Computed values

At the r²SCAN+rVV10 level, monoclinic C6H4N2O2S3 (P2_1/c) shows an enthalpy of formation of -0.06 eV atom⁻¹.
At the PBEsol level, monoclinic V8CrW3 (C2/m) shows a B0 of 233 GPa.
At the rev-vdW-DF2 level, trigonal HfZrMoS6 (P312) shows an enthalpy of formation of -1.31 eV atom⁻¹.
At the r2SCAN level, hexagonal Yb2Sn (P6_3/mmc) (remark: One compound that might be among its lowest competing phases, Yb5Sn3 (from the Materials Project, space group P6_3/mcm, with 16 atoms in its primitive cell), went uncalculated, so the energy above the hull may be too low) shows an energy above the convex hull of 0.0 meV per atom.
According to r²SCAN+rVV10, orthorhombic ordered RbI0.75Cl0.25 (Cmmm) has an electron effective mass along a of 0.37 mₑ, an electron m* (∥ b) of 0.37 mₑ and an effective electron mass in the c direction of 0.38 mₑ.
At the r²SCAN+SOC level, BaAg2SiSeS3 (P1) shows a r2SCAN gap with SOC of 1.23 eV.
According to HSE06, Ga vacancy in GaAlO3 (R32) (remark: further charges may be stable) has an emission FWHM at 300 K for electron capture in charge state -2 of 0.81 eV.
According to r2SCAN, orthorhombic ordered Mg0.75Cd0.25O (Pmmm) (for T = 600 K) has a phonon frequency below which 50% of the heat is carried of 87 1/cm and a phonon frequency below which 90% of the heat is carried of 369 1/cm.
According to r²SCAN+D4, As2OSeS (P1) (remark: doubtful: it includes the strain energy of another functional's geometry) has an enthalpy of formation of -0.51 eV atom⁻¹.
At the r²SCAN+rVV10 level, F-43m ZnSe(110) on Fm-3m SrTe(100) shows a work of separation per unit area of 0.283 J/m^2, a minimum distance across the interface d_min of 2.75 Å and an interface dipole (ID) of 0.888 eV.
At the r²SCAN+U level, CdPuF6 (R-3m) shows a F 2p electron count per atom (filled states) of 5.6 and a mean energy of the filled fluorine 2p states measured from the valence band edge of -3.02 eV.
According to r²SCAN+rVV10, rhombohedral KAmS2 (R-3m) has a total magnetic moment per atom of 1.50 Bohr magnetons per atom.
According to r2SCAN, cubic ScHfIrZn (F-43m) has a closest Hf–Ir contact distance of 2.83 Å, a closest Sc–Ir contact distance of 2.83 Å and a closest Sc–Zn contact distance of 2.83 Å.
At the r2SCAN level, cubic Sc6Al2ON (Fm-3m) shows a Fermi-level DOS projected onto Sc 3d orbitals (per eV per Sc atom) of 0.86, a Fermi-level DOS projected onto Al 3p orbitals (per eV per Al atom) of 0.012, a Fermi-level DOS projected onto O 2p orbitals (per eV per O atom) of 0.030 and a Fermi-level DOS projected onto N 2p orbitals (per eV per N atom) of 0.018.
At the r2SCAN level, SrSn4 (Imma) shows an intraband plasma frequency of 5.51 eV, an rms electron group velocity at EF of 8.80 ×10⁵ m/s, a figure of merit ρ0λ of 15.1 ×10⁻¹⁶ Ω m², a ħω_p,min of 3.63 eV, a maximum plasma frequency of 6.27 eV and a ρλ product along the best axis of 12.1 ×10⁻¹⁶ Ω m².
According to r²SCAN+rVV10 with HSE06 band edges, Pnma PbBr2(001) on Pnnm InS(010) has a hole barrier from the film into the substrate of -1.25 eV.
According to G₀W₀@r²SCAN, with r²SCAN's spin-orbit correction, monoclinic YAlSe3 (Pm) (light: 520, lifetime: 1, gap: G0W0, bands: semilocal) has a theoretical band gap Eg in the photovoltaic cell of 3.06 eV.
According to r2SCAN, Sr3CuAu3 (C2/m) has a Cu 3d electron count per atom (filled states) of 9.9, a barycentre of the filled part of the Cu 3d band referenced to the Fermi energy of -2.64 eV, an Au 5d electron count per atom (filled states) of 9.8 and a barycentre of the filled part of the Au 5d band referenced to the Fermi energy of -4.74 eV.
According to r2SCAN, monoclinic ordered AgGa0.75Al0.25 (C2/m) has a hyperbolic bandwidth of 0.00 eV and an average imaginary part of the interband relative permittivity (800–2500 nm) of 49.
According to HSE06, triclinic C13H16BF2NO3 (P1) has a theoretical band gap of 3.18 eV.
According to PET-OMAD-S (machine-learned potential), theta-aluminum(III) oxide (C2/m) (+2.4% strain applied along the [100] axis) has an E(ε) − E(0) of 3.141 meV per atom and a tension-positive uniaxial stress of 4.423 GPa.
According to HSE06, a Ge substitutional on Ga (Ge_Ga) in rhombohedral ordered In0.75Ga0.25As0.75Sb0.25 (R3m) (substituted fraction x = 1/4) (remark: doubtful) has a ΔE_sub of 1.36 eV.
At the r2SCAN level, tetragonal Fe2Pd9Ag (P4/mmm) shows a logarithmic volume derivative of the magnetic moment of 0.11 and a bulk modulus of 174 GPa.
At the r2SCAN level, tetragonal RhIr (P4/mmm) shows a worst-axis resistivity scaling figure of merit ρ0 × λ of 3.91 ×10⁻¹⁶ Ω m².
At the HSE06+SOC level, an Al0.0625Ga0.9375N/Al0.1875Ga0.8125N heterostructure grown on GaN(0001) shows an electron barrier from the first layer into the second layer of 0.130 eV, a theoretical band gap of the first layer of 3.346 eV and a theoretical band gap of the second layer of 3.572 eV.
At the PBE level, orthorhombic germanium(II) selenide shows an εs of 22.1.
At the r2SCAN level, TbSF (P4/nmm) shows a Tb root mean square displacement (1D RMSD) at 0 K of 0.032 Å, a S root mean square displacement (1D RMSD) at 0 K of 0.047 Å and a F root mean square displacement (1D RMSD) at 0 K of 0.059 Å.
According to r²SCAN+rVV10, rhombohedral Na3Tl3CaBr8 (R-3m) has a Tl 6s electron count per atom (filled states) of 1.9, a mean energy of the filled thallium 6s states measured from the valence band edge of -3.59 eV, a Tl 6p electron count per atom (filled states) of 0.8, a Br 4p electron count per atom (filled states) of 5.6 and a mean energy of the filled bromine 4p states measured from the valence band edge of -1.77 eV.
According to r²SCAN+rVV10, tetragonal BaGa2Po4 (I422) has a Ba 5p electron count per atom (filled states) of 6.0, a mean energy of the filled barium 5p states measured from the valence band edge of -13.60 eV, a Ga 4s electron count per atom (filled states) of 1.2, a mean energy of the filled gallium 4s states measured from the valence band edge of -6.28 eV, a Ga 4p electron count per atom (filled states) of 1.8 and a mean energy of the filled gallium 4p states measured from the valence band edge of -4.40 eV.
At the r2SCAN level, NaGaSi2O6 clinopyroxene (for T = 600 K) shows a 3rd-order/2nd-order force ratio in percent for thermal displacements with classical statistics of 19, a 100 × τ_4ph⁻¹/τ_total⁻¹ for heat-carrying modes of 16 and a 100 × κC/(κP + κC) of 22.
At the r2SCAN level, tetragonal YPd2Ge2 (I4/mmm) shows a resistivity at 300 K with current parallel to a of 31 micro-ohm cm and an electrical resistivity along the c axis at 300 K of 12 micro-ohm cm.
According to r²SCAN+rVV10, PuC10O2N2H10Cl4 (P-1) has a closest N–H contact distance of 1.02 Å, a closest H–C contact distance of 1.08 Å, a NN C–C separation of 1.38 Å, a closest Pu–O contact distance of 1.74 Å and a closest H–Cl contact distance of 2.43 Å.